Computed values

compound	space group	case	method	remark	result	lab value
LiBC	P63/mmc	-	r²SCAN	-	compliances at 0 K (S11 + S12) 1.37 1/TPa; compliances at 0 K (S13) 0.06 1/TPa; compliances at 0 K (S33) 5.14 1/TPa	-
V₂FeRh₅	Pbam, No. 55	-	r²SCAN	-	largest spin moment within a sphere 2.95 μB; best other order less best altermagnet -5.9 meV per magnetic atom	-
W5N6	P63/mcm	-	r²SCAN	metallic, and in good metals electrons carry most of the heat	bulk over shear modulus 1.46; longitudinal sound speed 6.85 km/s; transverse sound speed 4.10 km/s; mean sound speed 4.54 km/s; Debye temperature 617 K; minimum lattice thermal conductivity 1.7 W/(m K)	-
PtAu₄Ag	Cmmm, No. 65	neutral V(Pt) center, 36-atom cell	GGA-PBEsol	-	density of states within about 0.4 eV of the Fermi level 0.315 states/eV per atom	-
NaBrCl2	P63/mmc	-	PBEsol+D4	-	hole mass (harmonic mean over directions) 1.995 m_e; elastic constant C11 15.85 GPa; elastic constant C12 9.47 GPa; elastic constant C13 16.62 GPa; elastic constant C33 64.44 GPa	-
VO₂F	P1, No. 1	-	r²SCAN shifted to the HSE06 gap	-	refractive index at long wavelengths 2.22; electronic permittivity 4.94; refractive index at 589 nm 2.35; birefringence at long wavelengths 0.309; birefringence at 589 nm 0.362; Abbe number 13	-
Pd₂Sc₂O₇	Fd3̄m, No. 227	-	r²SCAN	-	electronic permittivity 8.23; ionic permittivity 12.0; refractive index 2.87; birefringence 0.000; reflectance below the gap 0.233; electronic polarisability 19.9 Å³ per formula unit	-
Ba₂ZnO₃	C2/c, No. 15	-	HSE06	-	computed least direct gap 4.44 eV; computed band gap with spin-orbit coupling 4.43 eV; density 6.15 g/cm³; energy above competing phases -18 meV/atom	-
V3FeN	Cmcm	-	r²SCAN	-	electrons per atom (filled shells, V 3d) 3.8; band centre from the Fermi level (filled shells, V 3d) -2.20 eV; electrons per atom (filled shells, Fe 3d) 6.8; band centre from the Fermi level (filled shells, Fe 3d) -2.53 eV; electrons per atom (filled shells, N 2p) 4.1; band centre from the Fermi level (filled shells, N 2p) -6.26 eV	-
Ba₄LaSn₃O₁₂	Im3̄m, No. 229	-	r²SCAN	-	log moment slope with log volume 0.33; hydrostatic bulk modulus 133 GPa	-
Li2Mn(AsO4)(CO3)	P21/m	-	r²SCAN+U	-	electron density of states mass 5.2 m_e; effective density of conduction states at 300 K 3e+20 per cm³; distance to the next conduction band of its spin 0.00 eV; hole mass 9.5 m_e; hole density of states mass 14 m_e; effective density of valence states at 300 K 1.3e+21 per cm³	-
cubic Laves phase TiCo₂	-	-	AM05	-	density of states within about 0.4 eV of the Fermi level 1.426 states/eV per atom	-
Na2CdZn3AlGaS8	P1	-	PBEsol+U	-	computed band gap 2.35 eV	-
β-V2N	P-31m	-	LDA	-	volume 9.9 Å³/atom	-
α-MnMoO₄	C2/m, No. 12	-	GGA-PBE	-	lattice constant a 10.562 Å; lattice constant b 9.590 Å; lattice constant c 7.173 Å; cell angle β 106.29 degrees	a = 10.469, b = 9.516, c = 7.143 Å (single crystal, single-crystal X-ray diffraction, on the paper's own axes)
bilayer with TiNBr on top of SnSe₂	-	-	r²SCAN+rVV10 with HSE06 band edges	this method failed a lab check: barrier for holes	hole barrier from the lower sheet into the upper 0.428 eV	-
OsNF₃	Cmcm, No. 63	-	r²SCAN+rVV10	-	field gradient Vzz (N) -3.00 ×10²¹ V/m²; field gradient's asymmetry (N) 0.86; quadrupole coupling size (N) 1.48 MHz; highest NQR line (N) 1.43 MHz	-
CsAuNpS₃	Cmcm, No. 63	-	r²SCAN+rVV10	-	magnetisation 0.22 T	-
MgGa2TiO6	R3	-	HSE06	-	electronic permittivity 4.11; refractive index 2.03; birefringence 0.063; reflectance below the gap 0.115; electronic polarisability 12.1 Å³ per formula unit	-
Y2Bi	P4/nmm	-	r²SCAN+rVV10	-	shear modulus 36.0 GPa; Young's modulus 90.2 GPa; Poisson ratio 0.25; density 7.29 g/cm³; hydrostatic bulk modulus 60.1 GPa; universal anisotropy index 0.37	-
WO(P2O7)	C2/m	-	r²SCAN+rVV10	-	vibrational free energy (50 K) 96 meV/atom; vibrational free energy (100 K) 95 meV/atom; vibrational free energy (200 K) 87 meV/atom; vibrational free energy (298 K) 74 meV/atom; vibrational free energy (600 K) 2 meV/atom; vibrational free energy (1000 K) -144 meV/atom	-
MnZrF6	C2/m	-	HSE06	-	computed band gap 5.48 eV	-
Ti₂Fe	Cmcm, No. 63	-	HSE06	-	computed band gap 0.00 eV	-
Li₂MgSiTe₃Se	Pc, No. 7	-	r²SCAN	-	shear modulus 12 GPa; Young's modulus 32 GPa	-